First-principles data

When CrICl (Pmmn) is calculated with r2SCAN+rVV10, the average volume per atom is 29.1 A^3/atom. We ran DFT-r2SCAN on AuInSn (Pnma) and found that its average volume per atom is 24.4 A^3/atom. When MoN (P63/mmc) (+1% uniaxial strain along [0001]) is calculated with HSE12s, the average volume per atom is 9.7 A^3/atom. In experiments on unstrained MoN (P63mc), the volume is 10.01 Å³/atom (diffraction). When Ag2GaAlTe4 (I-4) is calculated with HSE06+D3, the average volume per atom is 29.2 A^3/atom.